{"compound": "DyRuGa3", "space_group": "Pm-3m", "method": "r2SCAN", "remark": "metallic, and in good metals electrons carry most of the heat", "B/G": 1.85, "longitudinal sound velocity [km/s]": 4.82, "transverse wave speed c_T [km/s]": 2.70, "v_m [km/s]": 3.01, "Debye characteristic temperature [K]": 346, "minimum lattice thermal conductivity κ_min [W m⁻¹ K⁻¹]": 0.85}
{"compound": "rhombohedral In4S8Sn", "space_group": "R3m", "method": "r2SCAN", "B/G": 2.50, "longitudinal sound velocity [km/s]": 4.38, "transverse wave speed c_T [km/s]": 2.24, "v_m [km/s]": 2.50, "Debye characteristic temperature [K]": 259, "minimum lattice thermal conductivity κ_min [W m⁻¹ K⁻¹]": 0.59}
{"compound": "orthorhombic Co2InSc8", "space_group": "Imm2", "method": "r2SCAN", "remark": "metallic, and in good metals electrons carry most of the heat", "B/G": 1.81, "longitudinal sound velocity [km/s]": 5.28, "transverse wave speed c_T [km/s]": 2.98, "v_m [km/s]": 3.32, "Debye characteristic temperature [K]": 359, "minimum lattice thermal conductivity κ_min [W m⁻¹ K⁻¹]": 0.83}
{"compound": "Zn3Te2Se", "space_group": "Cc", "method": "r²SCAN+rVV10", "B/G": 2.13, "longitudinal sound velocity [km/s]": 4.05, "transverse wave speed c_T [km/s]": 2.18, "v_m [km/s]": 2.43, "Debye characteristic temperature [K]": 244, "minimum lattice thermal conductivity κ_min [W m⁻¹ K⁻¹]": 0.53}
{"compound": "Ca3SbP", "space_group": "Cmcm", "method": "r²SCAN+rVV10", "B/G": 1.73, "longitudinal sound velocity [km/s]": 5.04, "transverse wave speed c_T [km/s]": 2.88, "v_m [km/s]": 3.20, "Debye characteristic temperature [K]": 308, "minimum lattice thermal conductivity κ_min [W m⁻¹ K⁻¹]": 0.63}
{"compound": "cubic ye'elimite (Ca4Al6O12(SO4))", "space_group": "I-43m", "method": "r2SCAN", "B/G": 2.69, "longitudinal sound velocity [km/s]": 7.59, "transverse wave speed c_T [km/s]": 3.79, "v_m [km/s]": 4.25, "Debye characteristic temperature [K]": 513, "minimum lattice thermal conductivity κ_min [W m⁻¹ K⁻¹]": 1.4}
{"compound": "monoclinic Ag2MgP2S6", "space_group": "C2/c", "method": "r²SCAN+rVV10", "B/G": 2.24, "longitudinal sound velocity [km/s]": 4.26, "transverse wave speed c_T [km/s]": 2.25, "v_m [km/s]": 2.52, "Debye characteristic temperature [K]": 273, "minimum lattice thermal conductivity κ_min [W m⁻¹ K⁻¹]": 0.65}
{"compound": "hexagonal C2InTeZr4", "space_group": "P-6m2", "method": "r2SCAN", "remark": "metallic, and in good metals electrons carry most of the heat", "B/G": 1.44, "longitudinal sound velocity [km/s]": 5.95, "transverse wave speed c_T [km/s]": 3.57, "v_m [km/s]": 3.95, "Debye characteristic temperature [K]": 446, "minimum lattice thermal conductivity κ_min [W m⁻¹ K⁻¹]": 1.0}
{"compound": "tetragonal InSi2Y5", "space_group": "I4/mcm", "method": "r2SCAN", "B/G": 1.45, "longitudinal sound velocity [km/s]": 4.88, "transverse wave speed c_T [km/s]": 2.93, "v_m [km/s]": 3.24, "Debye characteristic temperature [K]": 325, "minimum lattice thermal conductivity κ_min [W m⁻¹ K⁻¹]": 0.68}
{"compound": "BaCu2SnSe3S", "space_group": "P1", "method": "r²SCAN+rVV10", "B/G": 2.10, "longitudinal sound velocity [km/s]": 3.43, "transverse wave speed c_T [km/s]": 1.85, "v_m [km/s]": 2.06, "Debye characteristic temperature [K]": 208, "minimum lattice thermal conductivity κ_min [W m⁻¹ K⁻¹]": 0.46}
{"compound": "orthorhombic AlO5TiY", "space_group": "Pbam", "method": "r2SCAN", "B/G": 2.04, "longitudinal sound velocity [km/s]": 8.21, "transverse wave speed c_T [km/s]": 4.47, "v_m [km/s]": 4.99, "Debye characteristic temperature [K]": 669, "minimum lattice thermal conductivity κ_min [W m⁻¹ K⁻¹]": 1.9}
{"compound": "α-O7P2Zn2", "method": "r2SCAN", "B/G": 2.13, "longitudinal sound velocity [km/s]": 6.55, "transverse wave speed c_T [km/s]": 3.52, "v_m [km/s]": 3.93, "Debye characteristic temperature [K]": 525, "minimum lattice thermal conductivity κ_min [W m⁻¹ K⁻¹]": 1.5}
{"compound": "MnBPO4(OH)2", "space_group": "P3121", "method": "r²SCAN+U", "B/G": 2.09, "longitudinal sound velocity [km/s]": 6.92, "transverse wave speed c_T [km/s]": 3.74, "v_m [km/s]": 4.17, "Debye characteristic temperature [K]": 583, "minimum lattice thermal conductivity κ_min [W m⁻¹ K⁻¹]": 1.8}
{"compound": "tetragonal KNaO", "space_group": "P4/nmm", "method": "r2SCAN", "B/G": 2.23, "longitudinal sound velocity [km/s]": 5.05, "transverse wave speed c_T [km/s]": 2.68, "v_m [km/s]": 2.99, "Debye characteristic temperature [K]": 352, "minimum lattice thermal conductivity κ_min [W m⁻¹ K⁻¹]": 0.90}
{"compound": "monoclinic AgP2", "space_group": "P21/c", "method": "r2SCAN", "B/G": 2.45, "longitudinal sound velocity [km/s]": 4.74, "transverse wave speed c_T [km/s]": 2.44, "v_m [km/s]": 2.73, "Debye characteristic temperature [K]": 305, "minimum lattice thermal conductivity κ_min [W m⁻¹ K⁻¹]": 0.75}
{"compound": "tetragonal Al3CuGd", "space_group": "I4mm", "method": "r2SCAN", "remark": "metallic, and in good metals electrons carry most of the heat", "B/G": 1.68, "longitudinal sound velocity [km/s]": 5.50, "transverse wave speed c_T [km/s]": 3.17, "v_m [km/s]": 3.52, "Debye characteristic temperature [K]": 398, "minimum lattice thermal conductivity κ_min [W m⁻¹ K⁻¹]": 0.95}
{"compound": "monoclinic Mn2S6Ti", "space_group": "C2/m", "method": "r²SCAN+rVV10", "B/G": 1.78, "longitudinal sound velocity [km/s]": 4.42, "transverse wave speed c_T [km/s]": 2.50, "v_m [km/s]": 2.78, "Debye characteristic temperature [K]": 311, "minimum lattice thermal conductivity κ_min [W m⁻¹ K⁻¹]": 0.74}
{"compound": "Ca4AuGa3", "space_group": "Pmm2", "method": "r2SCAN", "remark": "metallic, and in good metals electrons carry most of the heat", "B/G": 1.82, "longitudinal sound velocity [km/s]": 3.99, "transverse wave speed c_T [km/s]": 2.25, "v_m [km/s]": 2.50, "Debye characteristic temperature [K]": 252, "minimum lattice thermal conductivity κ_min [W m⁻¹ K⁻¹]": 0.54}
{"compound": "monoclinic AuPSe2Y4", "space_group": "P2/m", "method": "r2SCAN", "remark": "metallic, and in good metals electrons carry most of the heat", "B/G": 2.05, "longitudinal sound velocity [km/s]": 4.51, "transverse wave speed c_T [km/s]": 2.45, "v_m [km/s]": 2.73, "Debye characteristic temperature [K]": 281, "minimum lattice thermal conductivity κ_min [W m⁻¹ K⁻¹]": 0.62}
{"compound": "monoclinic Ba5S4Te", "space_group": "C2/m", "method": "r²SCAN+rVV10", "B/G": 1.74, "longitudinal sound velocity [km/s]": 4.06, "transverse wave speed c_T [km/s]": 2.32, "v_m [km/s]": 2.57, "Debye characteristic temperature [K]": 235, "minimum lattice thermal conductivity κ_min [W m⁻¹ K⁻¹]": 0.46}
{"compound": "cubic MgRh7", "space_group": "Fm-3m", "method": "r2SCAN", "remark": "metallic, and in good metals electrons carry most of the heat", "B/G": 1.85, "longitudinal sound velocity [km/s]": 6.11, "transverse wave speed c_T [km/s]": 3.43, "v_m [km/s]": 3.81, "Debye characteristic temperature [K]": 473, "minimum lattice thermal conductivity κ_min [W m⁻¹ K⁻¹]": 1.2}
{"compound": "NbSeS", "space_group": "P63mc", "method": "r²SCAN+rVV10", "B/G": 1.56, "longitudinal sound velocity [km/s]": 4.04, "transverse wave speed c_T [km/s]": 2.37, "v_m [km/s]": 2.63, "Debye characteristic temperature [K]": 284, "minimum lattice thermal conductivity κ_min [W m⁻¹ K⁻¹]": 0.64, "measured": "NbSeS (alloy, P63/mmc): Debye temperature 236 K (calorimetric, T^3 term of the normal-state low-temperature heat capacity)"}
{"compound": "rhombohedral Ca3Cu7Pd2", "space_group": "R-3m", "method": "r2SCAN", "remark": "metallic, and in good metals electrons carry most of the heat", "B/G": 2.61, "longitudinal sound velocity [km/s]": 4.57, "transverse wave speed c_T [km/s]": 2.30, "v_m [km/s]": 2.58, "Debye characteristic temperature [K]": 303, "minimum lattice thermal conductivity κ_min [W m⁻¹ K⁻¹]": 0.79}
{"compound": "monoclinic BiKO12P4", "space_group": "P21/c", "method": "r2SCAN", "B/G": 1.92, "longitudinal sound velocity [km/s]": 5.02, "transverse wave speed c_T [km/s]": 2.78, "v_m [km/s]": 3.10, "Debye characteristic temperature [K]": 386, "minimum lattice thermal conductivity κ_min [W m⁻¹ K⁻¹]": 1.0}
{"compound": "trigonal HfTi2Zn3", "space_group": "P-3m1", "method": "r2SCAN", "remark": "metallic, and in good metals electrons carry most of the heat", "B/G": 2.28, "longitudinal sound velocity [km/s]": 4.94, "transverse wave speed c_T [km/s]": 2.60, "v_m [km/s]": 2.91, "Debye characteristic temperature [K]": 343, "minimum lattice thermal conductivity κ_min [W m⁻¹ K⁻¹]": 0.89}
{"compound": "La2Ni4CuP3", "space_group": "P-4m2", "method": "r2SCAN", "remark": "metallic, and in good metals electrons carry most of the heat", "B/G": 2.22, "longitudinal sound velocity [km/s]": 5.56, "transverse wave speed c_T [km/s]": 2.95, "v_m [km/s]": 3.30, "Debye characteristic temperature [K]": 395, "minimum lattice thermal conductivity κ_min [W m⁻¹ K⁻¹]": 1.0}
{"compound": "orthorhombic MnPtRuTa", "space_group": "Pmmm", "method": "r2SCAN", "remark": "metallic, and in good metals electrons carry most of the heat", "B/G": 2.38, "longitudinal sound velocity [km/s]": 4.92, "transverse wave speed c_T [km/s]": 2.55, "v_m [km/s]": 2.86, "Debye characteristic temperature [K]": 345, "minimum lattice thermal conductivity κ_min [W m⁻¹ K⁻¹]": 0.92}
{"compound": "monoclinic P2PrS7Tl", "space_group": "P21/c", "method": "r²SCAN+rVV10", "B/G": 2.14, "longitudinal sound velocity [km/s]": 3.49, "transverse wave speed c_T [km/s]": 1.87, "v_m [km/s]": 2.09, "Debye characteristic temperature [K]": 214, "minimum lattice thermal conductivity κ_min [W m⁻¹ K⁻¹]": 0.48}
{"compound": "orthorhombic NiOTi3", "space_group": "Cmcm", "method": "r2SCAN", "remark": "metallic, and in good metals electrons carry most of the heat", "B/G": 2.02, "longitudinal sound velocity [km/s]": 7.37, "transverse wave speed c_T [km/s]": 4.03, "v_m [km/s]": 4.49, "Debye characteristic temperature [K]": 574, "minimum lattice thermal conductivity κ_min [W m⁻¹ K⁻¹]": 1.6}
{"compound": "monoclinic AsBiLa4S2", "space_group": "P2/m", "method": "r²SCAN+rVV10", "remark": "metallic, and in good metals electrons carry most of the heat", "B/G": 1.78, "longitudinal sound velocity [km/s]": 4.40, "transverse wave speed c_T [km/s]": 2.50, "v_m [km/s]": 2.78, "Debye characteristic temperature [K]": 269, "minimum lattice thermal conductivity κ_min [W m⁻¹ K⁻¹]": 0.55}
{"compound": "tetragonal Ru3SnTi2", "space_group": "P4/mmm", "method": "r2SCAN", "remark": "metallic, and in good metals electrons carry most of the heat", "B/G": 1.97, "longitudinal sound velocity [km/s]": 6.27, "transverse wave speed c_T [km/s]": 3.45, "v_m [km/s]": 3.84, "Debye characteristic temperature [K]": 463, "minimum lattice thermal conductivity κ_min [W m⁻¹ K⁻¹]": 1.2}
{"compound": "orthorhombic Cs2GeTe4", "space_group": "Pnma", "method": "r²SCAN+rVV10", "B/G": 1.62, "longitudinal sound velocity [km/s]": 2.46, "transverse wave speed c_T [km/s]": 1.43, "v_m [km/s]": 1.59, "Debye characteristic temperature [K]": 139, "minimum lattice thermal conductivity κ_min [W m⁻¹ K⁻¹]": 0.26}